Formula, Symmetry, Case, experiment, Functional, Remark, Magnetization M [μB/atom]
Y5SiTe4, No. 87, -, -, r²SCAN+rVV10, -, 0.0
CoMnP2O7, P1, -, -, r²SCAN+U, -, 0.0
strontium nickel iron oxide (Sr2NiFeO6), No. 225, -, "SrFe0.5Ni0.5O3 (alloy, Pm-3m): saturation moment per atom 0.36 μB (5 K, SQUID magnetometry)", r²SCAN+U, -, 0.5
Li4MnBr6F, No. 216, -, -, r²SCAN+U+rVV10, -, 0.3
CeYbPo3, Cmcm, -, -, r²SCAN+rVV10, -, 0.0
vanadium molybdenum fluoride (VMoF6), No. 148, under uniaxial strain of +2.25% in the [11-20] direction, -, r2SCAN, -, 0.6
titanium selenide (Ti3Se4), No. 12, -, -, r²SCAN+rVV10, the magnetic order is undecided, 0.0
Mn3Pd4In, I4/mmm, -, -, LDA, not the ground state, 1.6
Nd(CO3)2, No. 15, -, -, r2SCAN, 4f moments left out, 0.1
alpha-AgSO4, No. 15, -, -, r2SCAN, -, 0.0
brannerite-type MgV2O6, C2/m, -, -, r²SCAN+U+rVV10, -, 0.0
niobium oxide (Nb4O5), No. 137, -, -, r2SCAN, -, 0.0
CsCd4As3, P4/mmm, -, -, r2SCAN, -, 0.0
sodium calcium manganese bromide (Na2CaMnBr6), No. 146, -, -, r²SCAN+U+rVV10, -, 0.0
cobalt tin fluoride (CoSn2F11), No. 72, -, -, r²SCAN+U, -, 0.0
Y2Ni3IrGe4, P-4m2, -, -, r2SCAN, -, 0.0